crystal	space group	system	method	result	measured
LaSc₃Co₄Ge₂Si₂	I4mm, tetragonal	-	DFT (r2SCAN)	cell length a 5.450 Å; lattice parameter c 13.71 Å; density 5.796 g cm⁻³; mean nearest-neighbor separation 2.477 Å; minimum first-shell distance around Si 2.296 Å; distance from Si to its farthest first-shell neighbor 2.323 Å	-
CsGaF₄ (cesium gallium fluoride)	P4/mmm, tetragonal	-	DFT (r2SCAN)	cell length a 3.879 Å; lattice parameter c 6.453 Å; density 4.764 g cm⁻³; mean nearest-neighbor separation 2.073 Å; average distance from Ga to its 6 nearest neighbors 1.902 Å	-
AgTaS₃ (silver tantalum sulfide)	Cmcm, orthorhombic	-	DFT (r2SCAN)	cell length a 3.388 Å; b lattice parameter 14.13 Å; lattice parameter c 7.780 Å; density 6.865 g cm⁻³; mean nearest-neighbor separation 2.492 Å	a = 3.376, b = 14.061, c = 7.749 Å (diffraction, on the paper's own axes); AgTaS3 (phase not stated): density 6.82 g/cm³ (orthorhombic, layered)
Y₃NbO₇ (yttrium niobium oxide)	C222₁, orthorhombic	-	DFT (r2SCAN)	cell length a 7.516 Å; b lattice parameter 10.49 Å; lattice parameter c 7.428 Å	-
Ti4As3	I-43d	V substituting for Ti, 1 in 16	DFT (r2SCAN)	cell length a 7.648 Å; average distance from the impurity site to the 9 nearest atoms 2.692 Å; per-atom volume change ΔV/V_0 -0.558 %	-
C₅FeO₅	C2/c, monoclinic	(100) in-plane biaxial strain of +1.2%	HSE06+D3	cell length a 11.65 Å; b lattice parameter 6.826 Å; lattice parameter c 9.417 Å; density 1.830 g cm⁻³; mean nearest-neighbor separation 1.203 Å; minimum first-shell distance around C 1.141 Å	C5FeO5 (C2/c): a = 11.71, b = 6.8, c = 9.28 Å (X-ray diffraction, on the paper's own axes)
NbPdGa	Fmm2	-	DFT (r2SCAN)	cell length a 4.108 Å; b lattice parameter 4.111 Å; lattice parameter c 11.01 Å; density 9.607 g cm⁻³; mean nearest-neighbor separation 2.668 Å; average distance from Nb to its 12 nearest neighbors 2.856 Å	-
C₁₇H₁₅NO₄	P1, triclinic	-	r2SCAN+D3(BJ)	cell length a 6.138 Å; b lattice parameter 7.547 Å; lattice parameter c 7.910 Å; density 1.442 g cm⁻³; mean nearest-neighbor separation 1.122 Å	a = 6.472, b = 7.728, c = 7.996 Å (single crystal, 293.15 K, single-crystal X-ray diffraction, on the paper's own axes)
stannite Cu₂HgSnS₄	-	germanium substituting for mercury (GeHg), on 1 of 4 sublattice sites	DFT (r2SCAN)	cell length a 5.611 Å; lattice parameter c 10.88 Å; average distance from the impurity site to the 4 nearest atoms 2.609 Å; per-atom volume change ΔV/V_0 0.357 %	-
K₂NaBP₂	C2/m, monoclinic	barium substituting for potassium (BaK) (6-fold site), on 1 of 12 sublattice sites	DFT (r2SCAN)	cell length a 12.49 Å; b lattice parameter 4.966 Å; lattice parameter c 12.13 Å; average distance from the impurity site to the 6 nearest atoms 3.287 Å; per-atom volume change ΔV/V_0 -0.017 %	-
tantalum tetrachloride (TaCl₄)	C2/m, monoclinic	-	DFT (PBEsol)	cell length a 12.378 Å; lattice parameter c 8.501 Å; beta 130.78 °	a = 11.898, b = 6.775, c = 8.145 Å (diffraction cell quoted from ICSD 402406, on the paper's own axes)
Hg₇Se₂Te₅	Cm, monoclinic	bismuth substituting for tellurium (BiTe) (site 2 of 5), 10% Bi substitution	DFT (r2SCAN)	cell length a 15.17 Å; b lattice parameter 4.534 Å; lattice parameter c 13.85 Å; average distance from the impurity site to the 4 nearest atoms 2.830 Å; per-atom volume change ΔV/V_0 0.287 %	-
LuRh₂ Laves phase	-	-	RPBE	cell length a 7.533 Å	a = 7.422 Å (diffraction)
Mn₂Ge (manganese germanide)	P6₃/mmc, hexagonal	-	DFT (PBEsol)	cell length a 4.110 Å; lattice parameter c 4.976 Å; density 8.327 g cm⁻³; mean nearest-neighbor separation 2.411 Å	-
SrPt₃P (strontium platinum phosphide)	P4mm, tetragonal	-	DFT (PBEsol)	cell length a 4.079 Å; lattice parameter c 5.386 Å; density 13.04 g cm⁻³; mean nearest-neighbor separation 2.444 Å	-
ScV2AlO6	R3	Zn substituting for Al, 1 in 4	DFT (r2SCAN)	cell length a 5.058 Å; lattice parameter c 13.69 Å; average distance from the impurity site to the 6 nearest atoms 2.122 Å; per-atom volume change ΔV/V_0 0.741 %	-
Cs₃Au₂Br (cesium gold bromide)	P4/mmm, tetragonal	-	DFT (r2SCAN)	cell length a 4.294 Å; lattice parameter c 12.94 Å; density 6.074 g cm⁻³; mean nearest-neighbor separation 3.712 Å	-
Ca-Y compound Ca₃Y	Cmmm, orthorhombic	8 GPa	DFT (r2SCAN)	cell length a 3.878 Å; b lattice parameter 5.577 Å; lattice parameter c 11.35 Å; density 2.830 g cm⁻³; mean nearest-neighbor separation 3.390 Å; minimum first-shell distance around Ca 3.388 Å	-